* Cs2NaYSb2 (Ibam), 121Sb Mössbauer spectrum: r²SCAN+rVV10 Sb IS vs. InSb 1.18 mm/s, quadrupole coupling eQV_zz at the Sb site -4.38 mm/s, electric field gradient V$_{zz}$ at Sb 9.99 ×10²¹ V/m², asymmetry parameter of the electric field gradient at Sb 0.24
* AlHfPt$_{2}$ (P6$_{3}$/mmc, No. 194): r2SCAN DOS at the Fermi level 0.42 per eV per atom
* Ca2PtRhO6 (C2/m), at 600 K: r2SCAN frequency at 50% cumulative lattice thermal conductivity 104 cm⁻¹, frequency at 90% cumulative lattice thermal conductivity 279 cm⁻¹
* W$_{2}$Rb$_{2}$O$_{7}$ (P$\bar{1}$, No. 2): r2SCAN density 5.58 g/cm³, formation energy ΔE$_{cp}$ relative to the most competing phases 19 meV/atom, cohesive energy 5.75 eV per atom
* Ge$_{20}$As$_{19}$Se$_{37}$S$_{24}$ glass (at.%): r²SCAN+rVV10 (remark: a learned potential made the glass) high-frequency dielectric constant ε$_{∞}$ 6.47, static permittivity ε$_{s}$ 10.3
* Ca3BN3 (P4/mmm), at 600 K: r2SCAN size of cubic forces relative to harmonic forces in per cent for classical thermal motion 24, four-phonon percentage of the total scattering rate of heat-carrying phonons 26, percent of lattice heat conduction due to interband phonon tunneling 8
* GaAl3P4 (P-43m), interstitial P, in the growth that favours it most: r²SCAN with HSE06 band edges midgap formation energy 3.64 eV
* PdSrLi (P4/nmm, No. 129): r2SCAN wavelength of the reflectance dip 560 nm, R$_{min}$ at the reflectivity dip 43 %
* rutile GeO$_{2}$: HSE06 elastic constant C$_{33}$ 603 GPa, elastic constant C$_{44}$ 158 GPa, elastic constant C$_{66}$ 262 GPa; vs expt.: C33 = 599.4 GPa (single crystal, ultrasonics), C44 = 161.5 GPa (rutile structure, 298 K), C66 = 258.4 GPa (single crystal, ultrasonics)
* O$_{66.67}$Si$_{33.33}$ glass, $\mathrm{Si_{O}}$, mean over sites: HSE06 (remark: this method missed its lab check; a learned potential made the glass; HSE06 spreads holes too much in silica; often inside a band) vertical level position in the gap measured from E$_{V}$, charge change 0 to -1 7.66 eV, E$_{c}$ − E$_{vert}$(0→-1) -0.16 eV, vertical level position in the gap measured from E$_{V}$, charge change -1 to -2 8.42 eV, E$_{c}$ − E$_{vert}$(-1→-2) -0.93 eV
* Be$_{2}$PbK$_{2}$F$_{8}$ (R$\bar{3}$m, No. 166), conduction electrons: r²SCAN with spin–orbit coupling thermopower at 600 K for a doping level of 1e+18 cm⁻³ -772 μV/K, thermopower at 600 K for a doping level of 1e+19 cm⁻³ -573 μV/K, thermopower at 600 K for a doping level of 1e+20 cm⁻³ -375 μV/K, thermopower at 600 K for a doping level of 1e+21 cm⁻³ -174 μV/K
* FeNp (Fd$\bar{3}$m, No. 227): r2SCAN absolute local spin moment on Np including SOC 2.77 Bohr magnetons, absolute local spin moment on Fe including SOC 2.35 Bohr magnetons, net spin moment with SOC 0.96 μB per formula unit
* tetragonal spinel Mn$_{2}$CdO$_{4}$: r²SCAN+U net spin moment 0.00 μ_B/atom
* Cu$_{4}$Ca$_{3}$Si$_{4}$(100) surface (Immm, No. 71), Cu4Ca3Si4-terminated, with Cu4Ca3Si4 beneath: r2SCAN WF 3.82 eV
* TiWHf$_{2}$C$_{4}$(11$\bar{2}$0) surface (R3m, No. 160), 4.7 Å film: LDA (remark: doubtful: it includes the strain energy of another functional's geometry) surface formation energy 3.97 J m-2
* SnNb2O7 (Pnna): r²SCAN+rVV10 density 5.77 g/cm³, formation energy ΔE$_{cp}$ relative to the most competing phases 37 meV/atom, cohesive energy 6.30 eV per atom